DFT results

When ZnIn2I4 [P21] is calculated with r2SCAN+rVV10, the volume is 38.1 Å^3/atom.

We ran r2SCAN, for the best-conducting or the mean polarisation on PdSn [Pnma, orthorhombic] and found that its lowest plasmon energy ħω_p (highest-conductivity or averaged polarization) is 15.07 eV.

We ran r2SCAN on Ac₂NiCoO₆ [R3̄, rhombohedral] and found that its D_calc is 9.33 g/cm^3, its ΔE vs. competing phases is -15 meV/atom and its atomization energy per atom is 5.87 eV/atom.

When Li2GeTeO6 [R3] is calculated with r2SCAN, the D_calc is 4.96 g/cm^3, the ΔE vs. competing phases is -19 meV/atom and the atomization energy per atom is 4.38 eV/atom.

Experimentally, ScB2 (P6/mmm) has a volume of 10.08 Å³/atom (diffraction). When AlB2-type scandium diboride is calculated with r2SCAN, the volume is 10.1 Å^3/atom.

We ran r2SCAN+rVV10 on LiAgFe₂Te₄ [P222, orthorhombic] and found that its net spin moment is 0.00 μB per atom.

We ran PBEsol on hexagonal close-packed lutecium and found that its basal-plane ρλ is 13.52 10⁻¹⁶ Ω m² and its ρλ along the c-axis is 5.875 10⁻¹⁶ Ω m².

When NiAlCrO4 [P2/c] is calculated with r2SCAN+U, the volume is 9.7 Å^3/atom.

When ordered In₀.₅Al₀.₅P [P4̄m2, tetragonal] (-0.8% uniaxial strain along [110]) is calculated with PBEsol, the unit-cell edge length a is 3.997 Å, the lattice parameter c is 5.682 Å, the D_calc is 3.726 g/cm^3, the average nearest-neighbor distance is 2.418 Å, the minimum first-shell distance around P is 2.382 Å and the maximum distance from P to its first-shell neighbors is 2.526 Å.

We ran r2SCAN on SrCd [Pm-3m] and found that its mean density of states in a window of roughly ±0.2 eV centred on E_F is 0.710 states/eV per atom, its average band velocity magnitude at E_F is 6.140 10⁵ m/s, its Voigt–Reuss–Hill shear modulus is 16.77 GPa, its isotropic Young's modulus in the Voigt–Reuss–Hill (VRH) scheme is 41.68 GPa, its second-order elastic constant C11 is 42.43 GPa and its second-order elastic constant C12 is 19.32 GPa.

We ran PBE on pyrite-type osmium diselenide and found that its lowest zone-center optical phonon frequency (negative if imaginary) is 116.2 cm⁻¹.

When NbAs₇O₁₃ [R3m, rhombohedral] is calculated with r2SCAN+D4, the ΔE vs. competing phases is 53 meV/atom.

We ran r2SCAN on CsAlTe₂ [I4̄m2, tetragonal] and found that its smallest direct gap of the r2SCAN band structure underlying the model is 1.88 eV.

When IrO2 (rutile, P42/mnm) at ambient pressure is measured, the highest zone-centre phonon is 752 cm⁻¹ (Raman scattering). We ran PBEsol on IrO2 [P42/mnm] (at 9 GPa) (remark: without LO-TO splitting) and found that its highest Γ-point phonon frequency is 801 cm⁻¹.

When K2LiAlF6 (high-temperature form, P3m1) is measured, the density is 2.996 g/cm³ (single crystal, directly measured density). When K2LiAlF6 [P-3m1] is calculated with r2SCAN, the D_calc is 3.08 g/cm^3, the ΔE vs. competing phases is -32 meV/atom and the atomization energy per atom is 4.71 eV/atom.

We ran r2SCAN on PtTe [R3̄m, rhombohedral] and found that its electron-phonon resistivity at 300 K is 24.9 μΩ·cm.